Simulation summary

WSeS [P-3m1]
functional: HSE06 + spin-orbit coupling
undoped Seebeck coefficient α at 900 K (scattering rate ∝ DOS): 442 uV/K

Cmcm Sr₃Sn₂O₇(100)/I4mm BaSrTi₂O₆(110) [perovskite (100)] interface
functional: r2SCAN+rVV10 with HSE06 band edges
valence band offset ΔE_v (positive if lower in BaSrTi₂O₆): -0.470 eV
conduction band offset ΔE_c (positive if lower in BaSrTi₂O₆): 0.355 eV

cubic Sc2O3 [Ia-3], B on O's site
functional: DD-RSH-CAM
ε(3+/2+) − E_v: 4.75 eV
E_c − ε(3+/2+): 2.54 eV
ε(0/−) − E_v: 5.27 eV
E_c − ε(0/−): 2.02 eV
ε(−/3−) − E_v: 6.31 eV
E_c − ε(−/3−): 0.98 eV

La4Ni3Ge [Pmm2]
functional: r²SCAN
number of electrons in occupied 4s states per Ge atom: 1.3
occupied Ge 4s band centre relative to E_F: -8.43 eV
number of electrons in occupied 4p states per Ge atom: 3.0
occupied Ge 4p band centre relative to E_F: -2.27 eV

Ga4SnTe7 [Pmn21]
functional: r2SCAN+rVV10
electric field gradient V_zz at Sn: -11.7 ×10²¹ V/m²
EFG asymmetry (Sn): 0.86

CsUS₃ [P6₃/mmc, #194]
functional: r2SCAN+rVV10
magnitude of the U spin magnetic moment with spin-orbit coupling: 1.05 μ_B

Co₂Te₃Se [C2/m, #12]
functional: r2SCAN+rVV10
ε_1 at 633 nm: 2.5
imaginary permittivity ε″ at 633 nm: 19

Ca₃Cu₂Ga [P4/mmm, #123]
functional: HSE06
atomic volume: 24.1 Å^3/atom

BaSrAg₂As₂ [P-3m1, #164], 300 K
functional: r2SCAN+rVV10
median phonon mean free path for heat conduction: 22 nm
median heat-carrier speed: 2.0 km/s
median heat-carrier lifetime: 12 ps

K₂FeO₄ [Pnma, #62]
functional: r2SCAN+U shifted to the HSE06 gap
refractive index for 589 nm light polarised parallel to the a-axis: 2.00
refractive index along the b axis at 589 nm: 1.98
refractive index n_c at 589 nm: 1.97

Ca₂GeTe₃ [Immm, #71]
functional: r2SCAN+rVV10
closest Ge–Te contact distance: 3.04 Å
closest Ca–Te contact distance: 3.11 Å

Nd₂Co₃Al₉ [Cmcm, #63]
functional: r²SCAN
unscreened free-electron (Drude) plasma energy: 2.60 eV
minimum unscreened plasma energy over polarizations: 1.90 eV
first (lowest) plasmon energy: 16.09 eV
solar energy absorption of an opaque layer: 48 %
visible light transmittance of a 10 nm film: 18 %
hyperbolic bandwidth: 0.00 eV

YAgAl [P-6m2, #187]
functional: WC
computed band-gap energy: 0.00 eV

K₄Ru(NO₂)₆ [R-3, #148]
functional: r²SCAN
mean onsite force constant of the potassium atoms: 34 N/m
mean onsite force constant of the ruthenium atoms: 509 N/m
mean onsite force constant of the nitrogen atoms: 717 N/m
mean onsite force constant of the oxygen atoms: 352 N/m

Sr2Au9Bi [R-3m]
functional: r²SCAN
DOS(E_F) (with SOC): 0.24 per eV per atom

BaSn2 [I41/amd]
functional: r²SCAN
colour parameter L*: 68
a*: -3
yellowness (b*): -4
CIELAB chroma: 5

Zr₅Ru [C2/m, #12]
functional: HSE06
computed band-gap energy: 0.00 eV

alpha-MnAs [P6₃/mmc, #194]
functional: r²SCAN
logarithmic volume derivative of the magnetic moment: 0.78
modulus of hydrostatic compression: 68.2 GPa
lab value: bulk modulus = 28.8 GPa (single crystal, Reuss value from compliances measured by Dörfler and Bärner)

amorphous HfSiO4, As on Si's site, mean over sites
functional: HSE06
remark: this method failed its lab check; a learned potential made the glass
defect U_eff, charge state 0: -1.75 eV

W₄Se₃STe₄ [Cm, #8]
functional: SCAN
computed band-gap energy: 1.15 eV

Be4CdTe5 [I-4m2], +1.6% uniaxial strain along [001], other dimensions held
functional: r²SCAN
lowest ω_opt(Γ) (< 0 if imaginary): 41.39 cm⁻¹

Ca₂P₂Se₆ [P2₁/c, #14], CB electrons
functional: r2SCAN + spin-orbit coupling
Seebeck coefficient at 600 K and a carrier concentration of 1e+18 cm⁻³: -711 uV/K
Seebeck coefficient at 600 K and a carrier concentration of 1e+19 cm⁻³: -512 uV/K
Seebeck coefficient at 600 K and a carrier concentration of 1e+20 cm⁻³: -317 uV/K
Seebeck coefficient at 600 K and a carrier concentration of 1e+21 cm⁻³: -134 uV/K

BaCu₂Si₃ [Cmcm, #63]
functional: r²SCAN
average net Bader charge per Ba atom: 1.25 e
average net Bader charge per Cu atom: -0.19 e
average net Bader charge per Si atom: -0.29 e

YTiSbO6 [P-31c], at 600 K
functional: r²SCAN
100 × F_cubic/F_harmonic at classical thermal displacements: 20
100 × τ_4ph⁻¹/τ_total⁻¹ for heat-carrying modes: 7
percentage contribution of tunneling to thermal conductivity: 15

Rb3Cu2F6 [I4/mmm]
functional: r2SCAN+U
imaginary part of the interband dielectric function at 0.5 eV: 0.00
imaginary part of the interband dielectric function at 0.75 eV: 0.00
imaginary part of the interband dielectric function at 1 eV: 0.00
imaginary part of the interband dielectric function at 1.25 eV: 0.00
imaginary part of the interband dielectric function at 1.5 eV: 0.02
imaginary part of the interband dielectric function at 2 eV: 0.08

Ti13Ir8Al9 [R3m]
functional: r²SCAN
density of states at the Fermi level: 0.052 per eV per atom

InSnF₆ [Fm-3m, #225]
functional: r²SCAN
atomic volume: 18.5 Å^3/atom

sillenite-type Bi₁₂TiO₂₀, substitutional Mn impurity at the Ti site, optimal growth conditions for forming the defect
functional: r2SCAN with HSE06 band edges
charge-state +3 formation energy (E_F at the VB maximum): -3.23 eV
charge-state +2 formation energy (E_F at the VB maximum): -2.77 eV
charge-state +1 formation energy (E_F at the VB maximum): -1.96 eV
charge-state -1 formation energy (E_F at the VB maximum): 2.77 eV
charge-state -2 formation energy (E_F at the VB maximum): 4.88 eV

Hf₃Te₅Se [R3, #146]
functional: optB88-vdW
lowest ω_opt(Γ) (< 0 if imaginary): 55.93 cm⁻¹

LiSrBiS₃ [P2₁/m, #11]
functional: r2SCAN shifted to the HSE06 gap
refractive index n (λ → ∞): 2.64
ion-clamped dielectric constant: 6.96
n(589 nm): 2.89
optical anisotropy Δn in the long-wavelength limit: 0.094
birefringence value (Δn) at λ = 589 nm: 0.139
lowest photon energy with direct absorption coefficient α_dir ≥ 1 μm⁻¹: 2.69 eV

La₂Pt₃Ga₂ [Cmcm, #63]
functional: r²SCAN
reflection dip wavelength λ_dip: 520 nm
dip reflectance: 39 %

AgHg2GaS4 [I-42m]
functional: r2SCAN + spin-orbit coupling
spin splitting ΔE_VB: 41 meV
coefficient α of the SOC-induced valence-band spin splitting: 0.33 eV Å
magnitude of the conduction-band spin splitting: 0.00 meV
CB spin-splitting coefficient α: 0.14 eV Å